DFT results

- GaO (P42/m), temperature: 300: Boltzmann equation in PET-MAD, on a structure that the potential relaxed and DFT didn't direction-averaged lattice thermal conductivity at 300 K from the phonon BTE with a machine-learning interatomic potential 20.99 W/(m K), lattice thermal conductivity (LTC) along the highest-LTC direction, MLFF-based BTE, 300 K 36.98 W/(m K), lattice thermal conductivity along the least conductive direction at 300 K (BTE, machine-learned potential) 13.00 W/(m K), MLIP-based Boltzmann-transport lattice thermal conductivity anisotropy (highest/lowest direction) at 300 K 2.84, average lattice thermal conductivity without isotope scattering at 300 K from the Boltzmann transport equation with a machine-learned interatomic potential 21.41 W/(m K), MLIP-BTE average phonon linewidth normalized by frequency at 300 K 0.74 %
- PbInSeI (R3m), temperature: 300: Boltzmann equation in PET-MAD, on a structure that the potential relaxed and DFT didn't direction-averaged lattice thermal conductivity at 300 K from the phonon BTE with a machine-learning interatomic potential 0.62 W/(m K), lattice thermal conductivity (LTC) along the highest-LTC direction, MLFF-based BTE, 300 K 0.70 W/(m K), lattice thermal conductivity along the least conductive direction at 300 K (BTE, machine-learned potential) 0.47 W/(m K), MLIP-based Boltzmann-transport lattice thermal conductivity anisotropy (highest/lowest direction) at 300 K 1.48, average lattice thermal conductivity without isotope scattering at 300 K from the Boltzmann transport equation with a machine-learned interatomic potential 0.62 W/(m K), MLIP-BTE average phonon linewidth normalized by frequency at 300 K 6.60 %
- hexagonal CaO (P63/mmc), temperature: 300, grain: 20: Boltzmann equation in PET-MAD, on a structure that the potential relaxed and DFT didn't direction-averaged lattice thermal conductivity at 300 K from the phonon BTE with a machine-learning interatomic potential 41.24 W/(m K), lattice thermal conductivity (LTC) along the highest-LTC direction, MLFF-based BTE, 300 K 57.20 W/(m K), lattice thermal conductivity along the least conductive direction at 300 K (BTE, machine-learned potential) 33.26 W/(m K), MLIP-based Boltzmann-transport lattice thermal conductivity anisotropy (highest/lowest direction) at 300 K 1.72, average lattice thermal conductivity without isotope scattering at 300 K from the Boltzmann transport equation with a machine-learned interatomic potential 42.36 W/(m K), MLIP-BTE average phonon linewidth normalized by frequency at 300 K 1.23 %; vs measured: CaO (Fm-3m): thermal conductivity = 30 W/(m K) (300 K)
- tetragonal Zn3GeP2Se2 (P-4m2), temperature: 300: Boltzmann equation in PET-MAD, on a structure that the potential relaxed and DFT didn't direction-averaged lattice thermal conductivity at 300 K from the phonon BTE with a machine-learning interatomic potential 18.96 W/(m K), lattice thermal conductivity (LTC) along the highest-LTC direction, MLFF-based BTE, 300 K 21.15 W/(m K), lattice thermal conductivity along the least conductive direction at 300 K (BTE, machine-learned potential) 14.58 W/(m K), MLIP-based Boltzmann-transport lattice thermal conductivity anisotropy (highest/lowest direction) at 300 K 1.45, average lattice thermal conductivity without isotope scattering at 300 K from the Boltzmann transport equation with a machine-learned interatomic potential 20.28 W/(m K), MLIP-BTE average phonon linewidth normalized by frequency at 300 K 0.80 %
- orthorhombic BiCuO2 (Pbca), temperature: 300: Boltzmann equation in PET-MAD, on a structure that the potential relaxed and DFT didn't direction-averaged lattice thermal conductivity at 300 K from the phonon BTE with a machine-learning interatomic potential 1.62 W/(m K), lattice thermal conductivity (LTC) along the highest-LTC direction, MLFF-based BTE, 300 K 1.87 W/(m K), lattice thermal conductivity along the least conductive direction at 300 K (BTE, machine-learned potential) 1.43 W/(m K), MLIP-based Boltzmann-transport lattice thermal conductivity anisotropy (highest/lowest direction) at 300 K 1.30, average lattice thermal conductivity without isotope scattering at 300 K from the Boltzmann transport equation with a machine-learned interatomic potential 1.63 W/(m K), MLIP-BTE average phonon linewidth normalized by frequency at 300 K 3.38 %
- hexagonal PbY4Si3O13 (P63), temperature: 300: Boltzmann equation in PET-MAD, on a structure that the potential relaxed and DFT didn't direction-averaged lattice thermal conductivity at 300 K from the phonon BTE with a machine-learning interatomic potential 1.20 W/(m K), lattice thermal conductivity (LTC) along the highest-LTC direction, MLFF-based BTE, 300 K 1.51 W/(m K), lattice thermal conductivity along the least conductive direction at 300 K (BTE, machine-learned potential) 1.04 W/(m K), MLIP-based Boltzmann-transport lattice thermal conductivity anisotropy (highest/lowest direction) at 300 K 1.46, average lattice thermal conductivity without isotope scattering at 300 K from the Boltzmann transport equation with a machine-learned interatomic potential 1.20 W/(m K), MLIP-BTE average phonon linewidth normalized by frequency at 300 K 4.30 %